Calculated properties

Task: estimate the HSE06+SOC result for conduction electrons in Y3WB7 (No. 63).
Answer: largest ratio of power factor to scattering time at 300 K 8.1 ×10¹⁰ W/(m K² s), largest ratio of power factor to scattering time at 600 K 16 ×10¹⁰ W/(m K² s) and largest ratio of power factor to scattering time at 900 K 16 ×10¹⁰ W/(m K² s)

Q: What does r²SCAN+U give for CoFeV4O12 (No. 1)?
A: The density of states effective mass for electrons is 6.2 m_0, the effective DOS N_c (T = 300 K) is 3.8e+20 cm⁻³, the energy separation to the next conduction band of the same spin is 0.01 eV, the absolute energy difference between the majority- and minority-spin conduction band edges is 0.06 eV, the valence-band hole effective mass is 22 m_0 and the hole density-of-states effective mass is 11 m_0.

Q: What does r2SCAN give for Ti5NbMn4 (No. 123)?
A: The theoretical density is 6.36 g/cm³.

Q: What does rVV10 give for arsenic(III) oxide (No. 160) (ε_[1-100] = -3%, uniaxial) (remark: doubtful: it relaxed to a cell whose proportions differ from the given one's by over 8%)?
A: The m_e* is 0.44 m_0.

Task: estimate the r²SCAN+SOC result for Ba8EuB6N12 (No. 221).
Answer: m_L(Eu) with spins along the a direction -0.074 Bohr magnetons

Task: estimate the LDA result for neptunium monoselenide (No. 225).
Answer: DOS within ~0.2 eV of E_F 3.645 states/eV per atom, avg. Fermi velocity v_F 0.980 10⁵ m/s, spin polarization near E_F 81.10 % and maximum atom-resolved spin moment 3.653 Bohr magnetons
Measurements on it find an ordered moment of 1.3 μB (for Np).

Task: estimate the r2SCAN result for Sc8CTe3S3 (No. 166).
Answer: density of states at the Fermi level 0.47 per eV per atom

Q: What does HSE06 give for a substitutional aluminum impurity at the germanium site in a-Ge–O (33.3 at.% Ge and 66.7 at.% O) (remark: this method failed its lab check; a learned potential made the glass)?
A: The standard deviation over sites of the 0/-1 transition level above the valence band edge is 0.17 eV.

Task: estimate the r²SCAN+rVV10 result for Cs4PaO5 (I4).
Answer: 2p orbital population per O atom (occupied states) 4.8 and occupied O 2p band center relative to the Fermi level -1.69 eV

Q: What does r²SCAN shifted to the HSE06 gap give for RaTaF7 (No. 11)?
A: The direct optical absorption onset E_onset at 1 μm⁻¹ is 8.11 eV, the calculated absorption onset relative to the band gap is 0.11 eV, the direct optical absorption onset E_onset at 10 μm⁻¹ is 8.66 eV, the α at 589 nm (direct transitions only) is 0.00 per μm and the ideal solar conversion efficiency of a 0.5 micron thick PV cell without phonon-assisted absorption is 0.0 %.

Task: estimate the AM05 result for ZnPd3 (No. 194).
Answer: DOS within ~0.4 eV of E_F 0.882 states/eV per atom

Q: What does strained cells' stresses (r²SCAN) give for ZrAuAl (No. 216) (temperature: 900, bands: hse06, carriers: holes, doping: 19)?
A: The input longitudinal modulus for the AMSET calculation is 208 GPa.

Q: What does r²SCAN+rVV10 give for ordered CeTe0.5Se1.5 (No. 28)?
A: The 5d orbital population per Ce atom (occupied states) is 1.8, the 4f orbital population per Ce atom (occupied states) is 1.2, the occupied Ce 4f band center relative to the Fermi level is -0.65 eV, the 5s orbital population per Te atom (occupied states) is 1.7, the occupied Te 5s band center relative to the Fermi level is -11.60 eV and the 5p orbital population per Te atom (occupied states) is 4.0.

Task: estimate the HSE06 result for Ta3NbTi2C6 (No. 156).
Answer: atomic volume 10.7 Å³ per atom

Task: estimate the r2SCAN result for Y5Sn3P (No. 193).
Answer: Y 4d PDOS at E_F (states/eV/Y atom) 0.27, Sn 5s PDOS at E_F (states/eV/Sn atom) 0.004, Sn 5p PDOS at E_F (states/eV/Sn atom) 0.071 and P 3p PDOS at E_F (states/eV/P atom) 0.085

Q: What does r2SCAN give for RhPtCuGa (No. 216)?
A: The L* value is 79, the CIE a* is 0.00, the b* value is 6 and the chroma C* is 6.

Task: estimate the r2SCAN result for LaPd2Ge2 (No. 139).
Answer: formation enthalpy -0.89 eV/atom

Q: What does HSE06 give for Na2HfSnTe4 (No. 10)?
A: The calculated E_g (direct) is 0.41 eV, the calculated E_g (with SOC) is 0.21 eV and the calculated SOC-corrected minimum direct gap is 0.37 eV.

Q: What does HSE12s give for Ce2IrPtSi2 (No. 44) (SL with (m, n) = (1, 1))?
A: The calculated electronic band gap is 0.00 eV.

Q: What does r2SCAN give for ζ′-Au5Sn (ε_[0001] = +0.75%, uniaxial)?
A: The mean strain normal to the load axis is -0.280 %.

Task: estimate the Hartree-Fock result for WMoSe4 (P-6m2) (P-6m2 order with 50% unlike pairs).
Answer: calculated electronic band gap 6.19 eV
In experiments on Mo0.5W0.5Se2 (monolayer, P63/mmc), the optical gap is 1.57 eV (monolayer, 300 K, photoluminescence).

Task: estimate the r2SCAN result for HfZnGe2 (No. 129).
Answer: compression modulus 115 GPa

Task: estimate the r2SCAN result for Mg2Rh9Zn (No. 123).
Answer: average Mg Bader charge 1.62 e, average Rh Bader charge -0.42 e and average Zn Bader charge 0.56 e

Task: estimate the HSE06 result for SrGe2Br6 (Pa-3).
Answer: calculated E_g (direct) 4.60 eV, theoretical density 3.01 g/cm³ and energy relative to the most stable decomposition products 51 meV per atom